First-principles data

r2SCAN run on Ba3SrRu2O9 (P-3m1), at 300 K finished: lattice thermal conductivity (a) = 2.3 W/(m K), lattice thermal conductivity (b) = 2.3 W/(m K), lattice thermal conductivity (c) = 1.7 W/(m K)
r2SCAN+rVV10 run on KPrTe₂ (R3̄m), at 300 K finished: lattice thermal conductivity (a) = 3.4 W/(m K), lattice thermal conductivity (b) = 3.4 W/(m K), lattice thermal conductivity (c) = 1.8 W/(m K)
r2SCAN run on YCuF₅ (C2/c), at 300 K finished: lattice thermal conductivity = 2.8 W/(m K), isotopically pure lattice thermal conductivity = 2.8 W/(m K), lattice thermal conductivity in 100 nm grains = 2.5 W/(m K), lattice thermal diffusivity = 1.1 mm²/s, isochoric heat capacity = 2.47 MJ/(m³ K), heat capacity weighted anharmonic linewidth percent of frequency = 5.7
r2SCAN run on strontium aluminosilicate (SrAl₂Si₂O₈) (P3̄c1), at 300 K finished: lattice thermal conductivity = 6.5 W/(m K), isotopically pure lattice thermal conductivity = 6.5 W/(m K), lattice thermal conductivity in 100 nm grains = 5.0 W/(m K), lattice thermal diffusivity = 3.3 mm²/s, isochoric heat capacity = 1.96 MJ/(m³ K), heat capacity weighted anharmonic linewidth percent of frequency = 1.2
r2SCAN run on gamma-trilithium vanadate, at 300 K finished: lattice thermal conductivity = 12 W/(m K), isotopically pure lattice thermal conductivity = 12 W/(m K), lattice thermal conductivity in 100 nm grains = 7.4 W/(m K), lattice thermal diffusivity = 4.5 mm²/s, isochoric heat capacity = 2.73 MJ/(m³ K), heat capacity weighted anharmonic linewidth percent of frequency = 1.5
r2SCAN run on stannite Cu2CdSnS4 (I-42m), at 300 K finished: lattice thermal conductivity = 6.1 W/(m K), isotopically pure lattice thermal conductivity = 6.1 W/(m K), lattice thermal conductivity in 100 nm grains = 2.8 W/(m K), lattice thermal diffusivity = 3.4 mm²/s, isochoric heat capacity = 1.80 MJ/(m³ K), heat capacity weighted anharmonic linewidth percent of frequency = 2.1
r2SCAN run on YIn₃S₆ (P2₁/m), at 300 K finished: lattice thermal conductivity (a) = 1.5 W/(m K), lattice thermal conductivity (b) = 2.1 W/(m K), lattice thermal conductivity (c) = 1.1 W/(m K)
r2SCAN run on CdVO₃Cl (Pnma), at 300 K finished: lattice thermal conductivity (a) = 0.81 W/(m K), lattice thermal conductivity (b) = 3.5 W/(m K), lattice thermal conductivity (c) = 1.4 W/(m K)
r2SCAN+rVV10 run on TlGdS₂ (R3̄m), at 300 K finished: lattice thermal conductivity (a) = 2.5 W/(m K), lattice thermal conductivity (b) = 2.5 W/(m K), lattice thermal conductivity (c) = 1.5 W/(m K)
r2SCAN run on Sr-åkermanite (distrontium magnesium disilicate) (P4̄2₁m), at 600 K finished: lattice thermal conductivity (a) = 2.1 W/(m K), lattice thermal conductivity (b) = 2.1 W/(m K), lattice thermal conductivity (c) = 1.3 W/(m K)
r2SCAN run on AuSiP (R3m), at 600 K finished: lattice thermal conductivity (a) = 9.1 W/(m K), lattice thermal conductivity (b) = 9.1 W/(m K), lattice thermal conductivity (c) = 11 W/(m K)
r2SCAN+rVV10 run on CrP2S6 (R3), at 300 K (remark: metallic, and in good metals electrons carry most of the heat; the lattice part leaves out scattering by electrons, so may be too high) finished: lattice thermal conductivity (a) = 11 W/(m K), lattice thermal conductivity (b) = 11 W/(m K), lattice thermal conductivity (c) = 2.0 W/(m K)
r2SCAN+rVV10 run on BaYCuTe₃ (Cmcm), at 300 K finished: lattice thermal conductivity = 1.6 W/(m K), isotopically pure lattice thermal conductivity = 1.6 W/(m K), lattice thermal conductivity in 100 nm grains = 1.3 W/(m K), lattice thermal diffusivity = 1.2 mm²/s, isochoric heat capacity = 1.31 MJ/(m³ K), heat capacity weighted anharmonic linewidth percent of frequency = 2.7
r2SCAN+rVV10 run on Mg₂SiSe₄ (I4̄2m), at 600 K finished: lattice thermal conductivity = 2.0 W/(m K), isotopically pure lattice thermal conductivity = 2.1 W/(m K), lattice thermal conductivity in 100 nm grains = 1.6 W/(m K), lattice thermal diffusivity = 1.3 mm²/s, isochoric heat capacity = 1.52 MJ/(m³ K), heat capacity weighted anharmonic linewidth percent of frequency = 3.0
r2SCAN run on CuBSeS (I2₁2₁2₁), at 600 K finished: lattice thermal conductivity (a) = 3.0 W/(m K), lattice thermal conductivity (b) = 3.0 W/(m K), lattice thermal conductivity (c) = 3.6 W/(m K)
r2SCAN+rVV10 run on ZnIn₂TeS₃ (P2/m), at 600 K finished: lattice thermal conductivity (a) = 2.4 W/(m K), lattice thermal conductivity (b) = 2.9 W/(m K), lattice thermal conductivity (c) = 0.81 W/(m K)
r2SCAN+rVV10 run on MnPS3 (R-3), at 300 K finished: lattice thermal conductivity (a) = 6.2 W/(m K), lattice thermal conductivity (b) = 6.2 W/(m K), lattice thermal conductivity (c) = 1.6 W/(m K); vs measured: MnPS3 (C2/m): thermal conductivity 6.3 W/(m K) (single crystal, in the basal plane, 300 K, time-resolved magneto-optical Kerr effect), thermal conductivity 1.1 W/(m K) (single crystal, along c, 300 K, time-resolved magneto-optical Kerr effect)
r2SCAN+U run on Cr2TiO5 (Cmcm), at 600 K finished: lattice thermal conductivity (a) = 14 W/(m K), lattice thermal conductivity (b) = 13 W/(m K), lattice thermal conductivity (c) = 14 W/(m K)
r2SCAN run on BaCu(PO₄)F (P2₁2₁2₁), at 300 K finished: lattice thermal conductivity = 1.7 W/(m K), isotopically pure lattice thermal conductivity = 1.7 W/(m K), lattice thermal conductivity in 100 nm grains = 1.4 W/(m K), lattice thermal diffusivity = 0.74 mm²/s, isochoric heat capacity = 2.34 MJ/(m³ K), heat capacity weighted anharmonic linewidth percent of frequency = 3.2
r2SCAN+rVV10 run on Na₂TeBr₆ (R3̄), at 300 K finished: lattice thermal conductivity = 0.69 W/(m K), isotopically pure lattice thermal conductivity = 0.69 W/(m K), lattice thermal conductivity in 100 nm grains = 0.61 W/(m K), lattice thermal diffusivity = 0.52 mm²/s, isochoric heat capacity = 1.32 MJ/(m³ K), heat capacity weighted anharmonic linewidth percent of frequency = 5.3
r2SCAN run on α-strontium metasilicate, at 300 K finished: lattice thermal conductivity = 3.0 W/(m K), isotopically pure lattice thermal conductivity = 3.0 W/(m K), lattice thermal conductivity in 100 nm grains = 2.2 W/(m K), lattice thermal diffusivity = 1.5 mm²/s, isochoric heat capacity = 1.95 MJ/(m³ K), heat capacity weighted anharmonic linewidth percent of frequency = 2.2
r2SCAN run on Sr₂AlO₃F (P4/nmm), at 300 K finished: lattice thermal conductivity = 6.7 W/(m K), isotopically pure lattice thermal conductivity = 6.7 W/(m K), lattice thermal conductivity in 100 nm grains = 5.1 W/(m K), lattice thermal diffusivity = 2.6 mm²/s, isochoric heat capacity = 2.54 MJ/(m³ K), heat capacity weighted anharmonic linewidth percent of frequency = 2.2
r2SCAN run on GeRuTe (P2₁/c), at 300 K finished: lattice thermal conductivity = 14 W/(m K), isotopically pure lattice thermal conductivity = 15 W/(m K), lattice thermal conductivity in 100 nm grains = 7.9 W/(m K), lattice thermal diffusivity = 6.7 mm²/s, isochoric heat capacity = 2.01 MJ/(m³ K), heat capacity weighted anharmonic linewidth percent of frequency = 0.39
r2SCAN run on TiGe2O6 (C2/c), at 600 K finished: lattice thermal conductivity (a) = 1.5 W/(m K), lattice thermal conductivity (b) = 1.5 W/(m K), lattice thermal conductivity (c) = 2.4 W/(m K)